compound & space group & case & functional & remark & result & experimental value \\
\hline
InAgTeS(11$\bar{1}$) slab & Cc & Ag termination above S, from the bulk band edges & r2SCAN+rVV10 & - & surface ionization energy 5.66 eV & - \\
amorphous Co–Y alloy (79 at.% Co and 21 at.% Y) & - & - & r2SCAN & a learned potential made the glass; this method failed its lab check & vibrational thermal conductivity at 300 K 0.64 W/(m K) & - \\
MoVTe$_{4}$ & Cm & - & r2SCAN+rVV10 & - & field gradient Vzz (V) -3.63 ×10²¹ V/m²; field gradient's asymmetry (V) 0.40; quadrupole coupling size (V) 4.57 MHz; highest NQR line (V) 0.963 MHz; field gradient Vzz (Mo) -6.73 ×10²¹ V/m²; field gradient's asymmetry (Mo) 0.97 & - \\
Sn$_{3}$TiS$_{6}$Se$_{2}$ & R$\bar{3}$m & - & HSE06 & - & onset of strong absorption (10 per μm) 1.737 eV; reflectance at 589 nm 30.28 %; refractive index at 589 nm 3.253; extinction coefficient at 589 nm 0.757; refractive index at 193 nm 2.361; extinction coefficient at 193 nm 2.168 & - \\
Sn$_{3}$Se$_{5}$ & R$\bar{3}$m & - & r2SCAN+rVV10 & - & magnetic moment 0.00 μB per atom & - \\
TiSc$_{2}$O$_{5}$ & P1 & - & r2SCAN & - & density 3.62 g/cm³; energy above competing phases -12 meV/atom; cohesive energy 7.03 eV/atom & - \\
C8H30N4O24Sc2 & P-1 & - & r2SCAN+rVV10 & - & electron effective mass 12.00 electron masses & - \\
Zr2CoAl3 & R-3m & - & r2SCAN & - & plasma frequency 2.55 eV; rms Fermi velocity 2.82 ×10⁵ m/s; resistivity times mean free path 23.4 ×10⁻¹⁶ Ω m²; lowest plasma frequency 2.31 eV; highest plasma frequency 2.96 eV; resistivity times mean free path along best axis 17.7 ×10⁻¹⁶ Ω m² & - \\
In$_{4}$ZnPt & P4/mmm & - & r2SCAN & - & states at the Fermi level 0.34 per eV per atom & - \\
TiGa$_{4}$O$_{8}$ & C2/m & substitutional nitrogen impurity at the oxygen site, 4i site at (0.35, 0, 0.54) & r2SCAN with HSE06 band edges & - & zero phonon line (electron capture at charge 0) 2.66 eV; relaxation energy (electron capture at charge 0) 1.12 eV; mean phonon energy (electron capture at charge 0) 58 meV; lower bound on the Huang Rhys factor (electron capture at charge 0) 19.3; classical barrier to nonradiative capture (electron capture at charge 0) 0.52 eV; emission peak if radiative (electron capture at charge 0) 1.53 eV & - \\
Al$_{2}$NiCo & P4/mmm & - & r2SCAN & - & interband ε2 (3 eV) 12; interband ε2 (5 eV) 9.4 & - \\
As2SO6 & P21212 & Cr on As's site, in the growth that favours it most & r2SCAN+rVV10 with HSE06 band edges & - & formation energy with Fermi level at valence band top (charge -3) 15.05 eV & - \\
Zn$_{2}$Ni$_{6}$Ca$_{3}$ & Im$\bar{3}$m & - & r2SCAN & - & electrons per atom (filled shells, Ni 3d) 9.0; band centre from the Fermi level (filled shells, Ni 3d) -1.34 eV; electrons per atom (filled shells, Zn 3d) 10; band centre from the Fermi level (filled shells, Zn 3d) -7.06 eV & - \\
AlZr4N2S & P-6m2 & - & r2SCAN & - & absorption of a small sphere in water (400 to 700 nm) 16 μm²/μm³; absorption of a small sphere in water (700 to 1350 nm) 5.9 μm²/μm³ & - \\
TlH$_{4}$Cl & C2/m & - & r2SCAN + SOC & - & valence spin splitting 0.00 meV; valence spin splitting coefficient α 0.00 eV Å; conduction spin splitting 0.00 meV; conduction spin splitting coefficient α 0.00 eV Å & - \\
LaKCs$_{2}$Cl$_{6}$ & P2$_{1}$/c & - & r2SCAN+rVV10 & - & volume 35.8 Å³ per atom & - \\
bismuth oxytelluride (Bi$_{2}$O$_{2}$Te) & I4/mmm & hole carriers & HSE06 + SOC & - & highest power factor over relaxation time (300 K) 22 ×10¹⁰ W/(m K² s); highest power factor over relaxation time (600 K) 38 ×10¹⁰ W/(m K² s); highest power factor over relaxation time (900 K) 49 ×10¹⁰ W/(m K² s) & - \\
BaScF5 & Immm & - & r2SCAN & - & mean Bader basin volume (Ba) 26.1 Å³; mean Bader basin volume (Sc) 8.2 Å³; mean Bader basin volume (F) 17.8 Å³ & - \\
orthorhombic NiLi$_{2}$O$_{2}$ & - & - & r2SCAN+U & - & isochoric specific heat at 298 K 0.847 J/(g K) & - \\
monoclinic niobium(IV) telluride & - & - & r2SCAN+D3(BJ) & - & density of states within about 0.4 eV of the Fermi level 0.390 states/eV per atom & - \\
monochlorogermane (GeH$_{3}$Cl) & Cmc2$_{1}$ & - & r2SCAN+rVV10 & - & electron density of states mass 0.89 m_e; effective density of conduction states at 300 K 2.1e+19 per cm³; distance to the next conduction band 1.36 eV; hole mass 1.5 m_e; hole density of states mass 2.4 m_e; effective density of valence states at 300 K 9.4e+19 per cm³ & - \\
Sr2RuNbO6 & I4/m & - & r2SCAN & - & magnetic moment 0.10 μB per atom & - \\
Gd$_{3}$Fe$_{4}$CmO$_{12}$ & Pm & - & r2SCAN+U & - & electron mass (along c) 3.1 m_e; electron mass (along b) 12 m_e; electron mass (along a) 12 m_e & - \\
NiMn$_{5}$O$_{10}$B$_{2}$ & Pmc2$_{1}$ & - & r2SCAN+U & - & electrons per atom (filled shells, O 2p) 5.1; band centre from the valence band top (filled shells, O 2p) -4.66 eV & - \\
Sn$_{3}$Na$_{2}$Br$_{8}$ & C2/m & - & r2SCAN+rVV10 shifted to the HSE06 gap & - & refractive index at long wavelengths 2.13; electronic permittivity 4.55; refractive index at 589 nm 2.26; birefringence at long wavelengths 0.015; birefringence at 589 nm 0.019; Abbe number 12 & - \\
barium metavanadate (BaV$_{2}$O$_{6}$) & P$\bar{3}$1m & - & r2SCAN + SOC & - & undoped Seebeck coefficient (a, 900 K) -163 μV/K; undoped Seebeck coefficient (c, 900 K) 1190 μV/K & - \\
CaMnSi2O6 & C2/c & (110) surface, ending in O over Mn & r2SCAN+U & - & moment within spheres of topmost atoms (Mn) 4.02 μB & - \\
SnZnPdRh & F$\bar{4}$3m & - & r2SCAN & - & volume 15.4 Å³ per atom & - \\
elemental gadolinium (Gd) & Cmme & - & r2SCAN & - & volume 34.1 Å³ per atom & Gd (P63/mmc): volume 33.05 Å³/atom (106 K, diffraction) \\
caesium sulfamate (CsNH$_{2}$SO$_{3}$) & P2$_{1}$/c & - & r2SCAN & - & electrons per atom (filled shells, S 3p) 1.3; band centre from the valence band top (filled shells, S 3p) -6.06 eV; electrons per atom (filled shells, O 2p) 4.9; band centre from the valence band top (filled shells, O 2p) -2.53 eV & - \\
HfRuIr2 & P4/mmm & - & r2SCAN & - & formation energy -0.65 eV per atom & - \\
Sn$_{2}$MnCaBr$_{8}$ & P2/m & - & r2SCAN+U+rVV10 shifted to the HSE06 gap & - & onset of direct absorption at 1 per μm 3.42 eV; theoretical onset above band gap 0.16 eV; onset of direct absorption at 10 per μm 3.78 eV; direct absorption at 589 nm 0.00 per μm; efficiency of an ideal solar cell 0.5 μm thick by direct absorption 1.6 % & - \\